Compound  Space group  System  Functional  Remark  Result  expt.
CaYGeH  P-6m2, No. 187  -  PET-OMAD-S (machine-learned potential)  -  polycrystalline shear modulus in the Voigt-Reuss-Hill approximation 22.74 GPa; Hill Young's modulus EH 59.99 GPa; Poisson's ratio from the Hill-averaged bulk and shear moduli 0.319  -
BiSiO2N  P4mm, No. 99  -  HSE06  -  theoretical bandgap energy 1.7 eV  -
magnesium germanium nitride  I-42d, No. 122  -  LDA  -  Debye temperature from elastic wave velocities 629.5 K  -
CsBiO2  Pbcm, No. 57  -  r2SCAN+rVV10  -  G 11 GPa; Young's modulus E 28 GPa  -
CuAu-ordered GaAlAs2  P-4m2  -  LDA  doubtful  effective mass of electrons 0.14 m₀  -
AlB2-type niobium diboride  P6/mmm, No. 191  at 2 GPa  LDA  -  mean density of states in a window of roughly ±0.2 eV centred on EF 0.324 states/eV per atom; average Fermi velocity 8.551 10⁵ m/s  -
Lu2Ni3Si5  Ibam, No. 72  -  r2SCAN  -  mass density 7.71 g cm⁻³; decomposition energy (negative if stable) -6 meV/atom; cohesive energy 5.36 eV/atom; density of states at the Fermi energy 0.24 per eV per atom  -
MgTiCl6  R3, No. 146  gap: G0W0, wavelength: 238, thickness: 500  an independent-particle absorption spectrum (r2SCAN+rVV10, shifted to G0W0's gap)  -  theoretical absorption onset relative to the band gap 0.00 eV; real part of the complex refractive index at 238 nm 2.20; birefringence (λ = 238 nm) 0.740  -
Cs5AcTe8  I-4, No. 82  -  r2SCAN+rVV10  -  formation energy -1.1 eV/atom  -
Na2TiCl4  Pbam, No. 55  -  r2SCAN  -  cell volume per atom 23 Å3/atom  volume 22.92 Å³/atom (diffraction)
MgZn2SiO5  P4/nmm, No. 129  -  SevenNet-l3i5 (machine-learned potential)  -  bulk modulus B0 151 GPa  -
InBrF2  C2/m  -  optB86b-vdW  -  mass density 4.60 g cm⁻³; decomposition energy (negative if stable) 46 meV/atom  -
LaAgSn  P6_3mc, No. 186  -  PBE  -  mass density 7.50 g cm⁻³; decomposition energy (negative if stable) -64 meV/atom; cohesive energy 3.97 eV/atom; density of states at the Fermi energy 0.11 per eV per atom  -
CsTl2F3  P3_1, No. 144  -  r2SCAN  -  mass density 6.41 g cm⁻³; cohesive energy 3.42 eV/atom  -
Cr3PtN  P-4m2, No. 115  -  r2SCAN  -  highest magnetic moment on any atom 2.47 μB; magnetisation μ0M 0.00 T; magnitude of the spin polarization at the Fermi level 0.0 %; energy gain of the FM state over the most stable alternative spin configuration -366 meV per magnetic atom  -
PbS  F-43m  -  PBEsol  -  cell volume per atom 35 Å3/atom  PbS (Fm-3m): volume 25.91 Å³/atom (150 K, diffraction)
BN  F-43m  +1% biaxial strain in the (001) plane  GLLB-SC  -  effective mass of electrons 0.39 m₀  -
AgAl3  I4/mmm, No. 139  -  PBEsol  -  phonon contribution to the basal-plane electrical resistivity at room temperature 6.167 μΩ-cm; phonon resistivity ρph parallel to c at room temperature 6.884 μΩ-cm; EPC constant λ 0.538; electronic MFP λe (T = 300 K) 10.94 nm  -
TlSe-type thallium monosulfide  -  -  r2SCAN  -  mass density 7.34 g cm⁻³; decomposition energy (negative if stable) 11 meV/atom; cohesive energy 2.84 eV/atom  density 7.62 g/cm³ (tetragonal)
RbGeCl3  R3m  element: Rb  PBEsol, harmonic  -  lowest zone-centre optic phonon frequency in PBEsol (negative values denote imaginary modes) 25 cm-1; ω_max(Γ) (PBEsol, no NAC) 151 cm-1; lowest phonon frequency at cell-doubling q-points (PBEsol, negative if imaginary) -36 cm-1; PBEsol frequency of the most unstable phonon mode (negative, or 0 if no mode is unstable) -36 cm-1; ω_max (PBEsol phonons) 278 cm-1  -
lithium iodide  Fm-3m, No. 225  +1.5% biaxial strain in the (001) plane  CHGNet 0.3.0+D3(BJ) (machine-learned potential)  -  strain energy 1.160 meV/atom; direction-averaged in-plane stress σip (positive for tension) 0.456 GPa  -
PbAg2S2  P-3m1, No. 164  -  HSE06  doubtful: the step to a band edge, which was taken from another method's bands, may not hold here  theoretical Eg^dir 1.102 eV  -
Rb2PdTeO5  P2_1/m, No. 11  -  PBE  -  formation energy -1.2 eV/atom  -
NbIrGa  F-43m, No. 216  -  r2SCAN  -  magnetic moment 0.0 Bohr magnetons per atom  -
CoZn  Pm-3m  -  r2SCAN  -  theoretical bandgap energy 0.0 eV  -
CaPbSn2F4I4  P4mm, No. 99  1 + 1 superlattice  rev-vdW-DF2  -  effective mass of electrons 0.40 m₀  -
AuVS2  R3m, No. 160  -  r2SCAN  -  bulk modulus B0 77 GPa  -
SrEuF4  P4/mmm, No. 123  -  r2SCAN  -  cell volume per atom 16 Å3/atom  -
zinc oxide  F-43m, No. 216  +1% biaxial strain in the (001) plane  PBEsol  -  reciprocal of the direction-averaged inverse hole effective mass 0.325 m₀; polycrystalline shear modulus in the Voigt-Reuss-Hill approximation 39.24 GPa; Hill Young's modulus EH 107.9 GPa; strain energy 0.521 meV/atom; direction-averaged in-plane stress σip (positive for tension) 0.979 GPa  unstrained ZnO (P63mc): Young's modulus 123 GPa; unstrained ZnO (wurtzite, P63mc): hole mass 0.59 m_e; unstrained ZnO (zincite, P63mc): shear modulus 46.3 GPa (single crystal, 298 K, constant electric field)
elpasolite K2NaScF6  Fm-3m  -  PBEsol  -  theoretical bandgap energy 6.9 eV  -
Hg3Se2Br2  I2_13, No. 199  -  HSE06  -  theoretical bandgap energy 2.6 eV  Hg3Se2Br2 (phase not stated): band gap 2.22 eV
NaGaO2  I-42d  -  evGW0 from r2SCAN  -  evGW0 direct band gap 5.98 eV  -